{"formula": "Gd3NbO7", "sg": "Cmcm", "xc": "r²SCAN shifted to the HSE06 gap", "static refractive index n(0)": 2.12, "high-frequency dielectric constant": 4.47, "RI at 589 nm": 2.17, "long-wavelength refractive-index anisotropy": 0.029, "birefringence at 589 nm": 0.034, "V-number": 31}
{"formula": "LaSb3Se6", "sg": "P2_1/m", "xc": "r²SCAN+rVV10 shifted to the HSE06 gap", "static refractive index n(0)": 3.41, "high-frequency dielectric constant": 11.6, "RI at 589 nm": 4.19, "long-wavelength refractive-index anisotropy": 0.240, "birefringence at 589 nm": 0.554, "direct absorption onset at α = 1 μm⁻¹ [eV]": 1.53}
{"formula": "Na3LiTc2O6", "sg": "C2/m", "xc": "r²SCAN shifted to the HSE06 gap", "static refractive index n(0)": 2.08, "high-frequency dielectric constant": 4.31, "RI at 589 nm": 2.15, "long-wavelength refractive-index anisotropy": 0.202, "birefringence at 589 nm": 0.249, "V-number": 17}
{"formula": "Cs2KP", "sg": "P63/mmc", "xc": "r²SCAN+rVV10 shifted to the HSE06 gap", "static refractive index n(0)": 2.61, "high-frequency dielectric constant": 6.80, "RI at 589 nm": 2.68, "long-wavelength refractive-index anisotropy": 0.036, "birefringence at 589 nm": 0.787, "direct absorption onset at α = 1 μm⁻¹ [eV]": 1.21}
{"formula": "simonite TlHgAs3S6", "xc": "r²SCAN shifted to the HSE06 gap", "static refractive index n(0)": 2.56, "high-frequency dielectric constant": 6.53, "RI at 589 nm": 2.77, "long-wavelength refractive-index anisotropy": 0.246, "birefringence at 589 nm": 0.288, "direct absorption onset at α = 1 μm⁻¹ [eV]": 2.58}
{"formula": "Tl2YInBr6", "sg": "R3", "xc": "r²SCAN+rVV10 shifted to the HSE06 gap", "static refractive index n(0)": 2.06, "high-frequency dielectric constant": 4.25, "RI at 589 nm": 2.15, "long-wavelength refractive-index anisotropy": 0.063, "birefringence at 589 nm": 0.066, "V-number": 15}
{"formula": "RbHgAuS2", "sg": "P2/c", "xc": "r²SCAN+rVV10 shifted to the HSE06 gap", "static refractive index n(0)": 2.35, "high-frequency dielectric constant": 5.54, "RI at 589 nm": 2.52, "long-wavelength refractive-index anisotropy": 0.089, "birefringence at 589 nm": 0.126, "direct absorption onset at α = 1 μm⁻¹ [eV]": 2.97}
{"formula": "Pu2H2Br3Cl", "sg": "P3m1", "xc": "r²SCAN+rVV10 shifted to the HSE06 gap", "static refractive index n(0)": 2.00, "high-frequency dielectric constant": 4.00, "RI at 589 nm": 2.05, "long-wavelength refractive-index anisotropy": 0.118, "birefringence at 589 nm": 0.161, "V-number": 21}
{"formula": "Cd2SeS", "sg": "P3m1", "experiment": "Cd2SeS (alloy, P63mc): refractive index 2.35 (film, transmission)", "xc": "r²SCAN+rVV10 shifted to the HSE06 gap", "static refractive index n(0)": 2.38, "high-frequency dielectric constant": 5.66, "RI at 589 nm": 2.60, "long-wavelength refractive-index anisotropy": 0.010, "birefringence at 589 nm": 0.100, "direct absorption onset at α = 1 μm⁻¹ [eV]": 1.78}
{"formula": "Ca2PbUO6", "sg": "R3", "xc": "r²SCAN shifted to the HSE06 gap", "static refractive index n(0)": 2.09, "high-frequency dielectric constant": 4.37, "RI at 589 nm": 2.17, "long-wavelength refractive-index anisotropy": 0.017, "birefringence at 589 nm": 0.014, "V-number": 19}
{"formula": "Tl2SeO3 (thallium(I) selenite)", "sg": "C2/m", "xc": "r²SCAN+rVV10 shifted to the HSE06 gap", "static refractive index n(0)": 2.18, "high-frequency dielectric constant": 4.74, "RI at 589 nm": 2.28, "long-wavelength refractive-index anisotropy": 0.110, "birefringence at 589 nm": 0.121, "V-number": 15}
{"formula": "AcNiRhO6", "sg": "P312", "xc": "r²SCAN+U shifted to the HSE06 gap", "static refractive index n(0)": 2.77, "high-frequency dielectric constant": 7.65, "RI at 589 nm": 3.71, "long-wavelength refractive-index anisotropy": 0.163, "birefringence at 589 nm": 0.729, "direct absorption onset at α = 1 μm⁻¹ [eV]": 1.72}
{"formula": "BiO(NO3) (bismuthyl nitrate)", "sg": "Aem2", "xc": "r²SCAN shifted to the HSE06 gap with spin–orbit coupling", "static refractive index n(0)": 2.08, "high-frequency dielectric constant": 4.34, "RI at 589 nm": 2.16, "long-wavelength refractive-index anisotropy": 0.142, "birefringence at 589 nm": 0.162, "V-number": 20}
{"formula": "CrVF6", "sg": "R-3", "xc": "r²SCAN+U shifted to the HSE06 gap", "static refractive index n(0)": 1.61, "high-frequency dielectric constant": 2.58, "RI at 589 nm": 1.63, "long-wavelength refractive-index anisotropy": 0.013, "birefringence at 589 nm": 0.016, "V-number": 32}
{"formula": "KSmP2S6", "sg": "P2_1", "xc": "r²SCAN shifted to the HSE06 gap", "static refractive index n(0)": 2.25, "high-frequency dielectric constant": 5.08, "RI at 589 nm": 2.35, "long-wavelength refractive-index anisotropy": 0.069, "birefringence at 589 nm": 0.073, "V-number": 17}
{"formula": "CsKLiCl3", "sg": "Cmcm", "xc": "r²SCAN+rVV10 shifted to the HSE06 gap", "static refractive index n(0)": 1.57, "high-frequency dielectric constant": 2.46, "RI at 589 nm": 1.59, "long-wavelength refractive-index anisotropy": 0.007, "birefringence at 589 nm": 0.007, "V-number": 50}
{"formula": "Cs2TeBr4Cl2", "sg": "I4/mmm", "xc": "r²SCAN+rVV10 shifted to the HSE06 gap", "static refractive index n(0)": 2.13, "high-frequency dielectric constant": 4.52, "RI at 589 nm": 2.30, "long-wavelength refractive-index anisotropy": 0.156, "birefringence at 589 nm": 0.248, "V-number": 7.0}
{"formula": "C17H15ClN2O5", "sg": "P-1", "xc": "r²SCAN+rVV10 shifted to the HSE06 gap", "static refractive index n(0)": 1.85, "high-frequency dielectric constant": 3.41, "RI at 589 nm": 1.95, "long-wavelength refractive-index anisotropy": 0.494, "birefringence at 589 nm": 0.671, "direct absorption onset at α = 1 μm⁻¹ [eV]": 2.80}
{"formula": "Cr4GeS8", "sg": "F-43m", "xc": "r²SCAN shifted to the HSE06 gap", "static refractive index n(0)": 3.20, "high-frequency dielectric constant": 10.2, "RI at 589 nm": 3.32, "direct absorption onset at α = 1 μm⁻¹ [eV]": 0.86, "calculated E_onset − Eg [eV]": 0.02, "direct absorption onset at α = 10 μm⁻¹ [eV]": 1.86}
{"formula": "LiSr2TcN4", "sg": "P2_1/m", "xc": "r²SCAN shifted to the HSE06 gap", "static refractive index n(0)": 2.46, "high-frequency dielectric constant": 6.06, "RI at 589 nm": 2.65, "long-wavelength refractive-index anisotropy": 0.076, "birefringence at 589 nm": 0.099, "direct absorption onset at α = 1 μm⁻¹ [eV]": 2.75}
{"formula": "titania-II", "experiment": "TiO2 (phase not stated): refractive index 2.586; TiO2 (rutile, P42/mnm): electronic permittivity 7.33 (low temperature), size of the birefringence 0.287 (visible)", "xc": "r²SCAN shifted to the HSE06 gap", "static refractive index n(0)": 2.41, "high-frequency dielectric constant": 5.81, "RI at 589 nm": 2.51, "long-wavelength refractive-index anisotropy": 0.171, "birefringence at 589 nm": 0.204, "V-number": 19}
{"formula": "Na6BrCl5", "sg": "C2/m", "xc": "r²SCAN shifted to the HSE06 gap", "static refractive index n(0)": 1.60, "high-frequency dielectric constant": 2.57, "RI at 589 nm": 1.62, "long-wavelength refractive-index anisotropy": 0.000, "birefringence at 589 nm": 0.000, "V-number": 46}
{"formula": "KLiMnBr4", "sg": "P21/m", "xc": "r²SCAN+U+rVV10 shifted to the HSE06 gap", "static refractive index n(0)": 1.75, "high-frequency dielectric constant": 3.08, "RI at 589 nm": 1.79, "long-wavelength refractive-index anisotropy": 0.042, "birefringence at 589 nm": 0.045, "V-number": 32}
{"formula": "LiMnScCl6", "sg": "P-31c", "xc": "r²SCAN+U shifted to the HSE06 gap", "static refractive index n(0)": 1.85, "high-frequency dielectric constant": 3.43, "RI at 589 nm": 1.89, "long-wavelength refractive-index anisotropy": 0.001, "birefringence at 589 nm": 0.001, "V-number": 30}
{"formula": "LaCoB5O10", "sg": "P21/c", "xc": "r²SCAN+U shifted to the HSE06 gap", "static refractive index n(0)": 1.76, "high-frequency dielectric constant": 3.11, "RI at 589 nm": 1.78, "long-wavelength refractive-index anisotropy": 0.041, "birefringence at 589 nm": 0.043, "V-number": 66}
{"formula": "C7H6ClN3", "sg": "P2_1/c", "xc": "r²SCAN+rVV10 shifted to the HSE06 gap", "static refractive index n(0)": 1.84, "high-frequency dielectric constant": 3.38, "RI at 589 nm": 1.90, "long-wavelength refractive-index anisotropy": 0.330, "birefringence at 589 nm": 0.380, "V-number": 19}
{"formula": "orthorhombic CuTa2O6", "sg": "Pmmm", "xc": "r²SCAN shifted to the HSE06 gap", "static refractive index n(0)": 2.14, "high-frequency dielectric constant": 4.60, "RI at 589 nm": 2.20, "long-wavelength refractive-index anisotropy": 0.108, "birefringence at 589 nm": 0.119, "V-number": 27}
{"formula": "bastnäsite (cerium carbonate fluoride)", "experiment": "refractive index 1.717 (bastnaesite)", "xc": "r²SCAN+U shifted to the HSE06 gap", "static refractive index n(0)": 1.70, "high-frequency dielectric constant": 2.90, "RI at 589 nm": 1.72, "long-wavelength refractive-index anisotropy": 0.067, "birefringence at 589 nm": 0.070, "V-number": 75}
{"formula": "CsDyTe4", "sg": "P4/nbm", "xc": "r²SCAN+rVV10 shifted to the HSE06 gap", "static refractive index n(0)": 2.97, "high-frequency dielectric constant": 8.82, "RI at 589 nm": 3.96, "long-wavelength refractive-index anisotropy": 0.826, "birefringence at 589 nm": 1.869, "direct absorption onset at α = 1 μm⁻¹ [eV]": 1.93}
{"formula": "Cs3Na(CO3)2", "sg": "P-3m1", "xc": "r²SCAN shifted to the HSE06 gap", "static refractive index n(0)": 1.61, "high-frequency dielectric constant": 2.59, "RI at 589 nm": 1.62, "long-wavelength refractive-index anisotropy": 0.096, "birefringence at 589 nm": 0.102, "V-number": 59}
{"formula": "CsCoMnCl6", "sg": "C2", "xc": "r²SCAN+U+rVV10 shifted to the HSE06 gap", "static refractive index n(0)": 1.84, "high-frequency dielectric constant": 3.38, "RI at 589 nm": 2.15, "long-wavelength refractive-index anisotropy": 0.162, "birefringence at 589 nm": 0.446, "direct absorption onset at α = 1 μm⁻¹ [eV]": 1.67}
{"formula": "TlUGeO5", "sg": "C2/c", "xc": "r²SCAN+U shifted to the HSE06 gap", "static refractive index n(0)": 2.01, "high-frequency dielectric constant": 4.06, "RI at 589 nm": 2.07, "long-wavelength refractive-index anisotropy": 0.040, "birefringence at 589 nm": 0.042, "V-number": 26}